With PBEsol, we obtain for Hf₂Mn [I4/mmm] (remark: without LO-TO splitting) a highest Γ-point phonon frequency of 187 1/cm.
Calculations on TbFe3(BO3)4 [R32] with r2SCAN+U yield an E_f of -2.50 eV per atom.
With r²SCAN, we obtain for Ta₂Rh₃Zn [P-3m1] a cell volume per atom of 15.0 A^3/atom.
Calculations on KHSe₃ [P-1] with r2SCAN+rVV10 yield a cell volume per atom of 26.6 A^3/atom.
Calculations on Ni₂ScSbO₆ [R3] with PBEsol+U (remark: without LO-TO splitting) yield a highest Γ-point phonon frequency of 686 1/cm. In experiments on it, the highest zone-centre phonon is 723 cm⁻¹ (polycrystal, unpolarised Raman).
With r2SCAN+rVV10, we obtain for MgC [Pma2] an E_f of 0.04 eV per atom.
With r²SCAN, we obtain for SrLa₂O₄ [Pnma] a magnetic moment of 0.00 Bohr magnetons per atom.
With r²SCAN, we obtain for LaScAu₄Al₂ [R-3m] a number of electrons in occupied 5d states per La atom of 2.2, a barycentre of the filled part of the La 5d band referenced to the Fermi energy of -2.38 eV, a number of electrons in occupied 4f states per La atom of 0.2, a barycentre of the filled part of the La 4f band referenced to the Fermi energy of -2.27 eV, a number of electrons in occupied 3d states per Sc atom of 1.9 and a barycentre of the filled part of the Sc 3d band referenced to the Fermi energy of -2.88 eV.
With r2SCAN with HSE06 band edges, we obtain for Be on B's site in CaAlO(BO3) [Ccc2] a charge-state transition level (+2/+1) referenced to the VBM of 1.14 eV, a charge-state transition level (+2/+1) under the CBM of 5.45 eV, a charge-state transition level (+1/0) referenced to the VBM of 1.16 eV, a charge-state transition level (+1/0) under the CBM of 5.43 eV, a charge-state transition level (0/-1) referenced to the VBM of 1.77 eV and a charge-state transition level (0/-1) under the CBM of 4.82 eV.
Calculations on NiAl₂ [Fm-3m] with SOGGA yield a lowest optical-branch frequency at the BZ center (negative for an imaginary mode) of 283.0 1/cm.
With r²SCAN, we obtain for YScAu4Ga2 [R-3m] a nearest-neighbour Sc–Au distance of 2.74 Å, a nearest-neighbour Au–Ga distance of 2.79 Å and a nearest-neighbour Y–Au distance of 2.97 Å.
With r2SCAN+rVV10, we obtain for Rb₄NaEr₂(SeO₃)F₉ [R3m] a ρ of 5.05 g/cm³ and an energy above the convex hull of competing phases of 30 meV per atom.
Calculations on monoclinic indium(II) selenide (applied [010]–[100] shear of +2.25%) with r2SCAN50 yield a theoretical minimum direct band gap of 4.090 eV. As measured, unstrained InSe (rhombohedral, R3m) has a smallest direct gap of 1.35 eV.
Calculations on Cu₂ZnSnSe₂S₂ [Fmm2] with r2SCAN + SOC (remark: The undoped crystal's own electrons and holes change the coefficient by 10 μV/K or more up to 10¹⁸ per cm³ at 300 K, up to 10¹⁹ at 600 K and up to 10²⁰ at 900 K, and the second set's often at heavier doping and lower temperature too. Those values, of which some even have their sign reversed, hang on the gap, and on giving electrons and holes the same relaxation time. r2SCAN usually makes a gap too narrow. HSE06 gives these bands a gap of 0.82 eV) yield an intrinsic S at 300 K of -161 μV/K, an intrinsic S at 600 K of -91 μV/K and an intrinsic S at 900 K of -75 μV/K.
With r²SCAN, we obtain for Pt₂Sb [Aea2] a width of the photon-energy range with hyperbolic dispersion of 0.00 eV and a mean interband ε″ (800–2500 nm) of 45.
With r2SCAN+U+rVV10, we obtain for NaMn5Cl12 [C2/m] an incompressibility of 23 GPa.
Calculations on the (110) surface of MgCrO₄ (magnesium chromate(VI)) [C2/m] (O termination above O and Mg) with r²SCAN yield an azimuthally averaged tensile surface stress of 1.3 N/m.
With HSE06, we obtain for BaGa₂Sb₂O₇ [R32] a theoretical Eg^dir of 4.65 eV, a theoretical energy gap including spin-orbit interaction of 4.37 eV and a theoretical direct band gap with SOC of 4.64 eV.
With HSE06, we obtain for the U 4f7/2 core level of BiScUO₆ [P-31c] a VBM-referenced binding energy (BE) of 377.06 eV.
Calculations on CsGaCl₃ [P-1] with r2SCAN+rVV10 yield an electron DOS mass mde of 2.4 m_e, an effective density of states at the conduction band edge at 300 K of 9.2e+19 cm⁻³, a splitting between the lowest and second-lowest conduction bands of 0.69 eV, a hole mass of 2.4 m_e, a DOS effective mass m*_DOS (holes) of 3.2 m_e and a NV (300 K) of 1.4e+20 cm⁻³.
With r2SCAN+rVV10, we obtain for Y₄As₂TeSe [P2/m] an incompressibility of 78 GPa.
With r²SCAN, we obtain for Mn₂Au₃Al₃ [P6₃/mcm] a number of electrons in occupied 3d states per Mn atom of 5.6, a barycentre of the filled part of the Mn 3d band referenced to the Fermi energy of -3.26 eV, a number of electrons in occupied 5d states per Au atom of 9.6, a barycentre of the filled part of the Au 5d band referenced to the Fermi energy of -5.88 eV, a number of electrons in occupied 3p states per Al atom of 2.4 and a barycentre of the filled part of the Al 3p band referenced to the Fermi energy of -3.79 eV.
With r2SCAN+D3(BJ), we obtain for VRu8 [I4/mmm] a cell volume per atom of 13.4 A^3/atom.
With r2SCAN+U, we obtain for TlCeCoF6 [P-31c] a cell volume per atom of 19.1 A^3/atom.
With r2SCAN+rVV10, we obtain for LaSnSb₂ [C222₁] (remark: elastically unstable) a ρ of 7.00 g/cm³.
With r2SCAN+rVV10, we obtain for C₁₄H₁₂CuN₈S₂ [C2/c] an electric field gradient (EFG) Vzz at copper nuclei of -11.5 ×10²¹ V/m², a Cu-site field-gradient asymmetry parameter of 0.16, a magnitude of e²qQ/h at the Cu site of 61.2 MHz, a highest NQR transition frequency for Cu of 30.7 MHz, an electric field gradient (EFG) Vzz at sulfur nuclei of 20.8 ×10²¹ V/m² and a S-site field-gradient asymmetry parameter of 0.09.
With r²SCAN, we obtain for Cr3Ir5 [Amm2] an E_f of -0.24 eV per atom.
Calculations on Cd₂SeI₂ [Cmc2₁] with r2SCAN+D4 yield a ρ of 5.10 g/cm³ and an energy above the convex hull of competing phases of 13 meV per atom.
Calculations on YBiO3 [Pnma] with r2SCAN shifted to the HSE06 gap + SOC yield an E_onset (direct absorption, α = 1/μm) of 3.82 eV, a theoretical absorption onset relative to the band gap of 0.28 eV, an E_onset (direct absorption, α = 10/μm) of 3.98 eV, an α_direct at λ = 589 nm of 0.00 per μm and an ideal solar cell efficiency η (thickness L = 0.5 μm, direct absorption) of 0.4 %.
Calculations on the Ti₃Ba/a-HfO₂ interface with r²SCAN (remark: a learned potential made the glass) yield a vacuum WF of the gate electrode with the dielectric removed of 2.431 eV and a W_sep (unrelaxed) of 2.379 J/m^2.
With r²SCAN, we obtain for Rh₃VS₄ [P-43m] a nearest-neighbour V–S distance of 2.21 Å and a nearest-neighbour Rh–S distance of 2.32 Å.
With r2SCAN+rVV10, we obtain for LaBiS₃ [P2₁/m] an E_f of -1.46 eV per atom.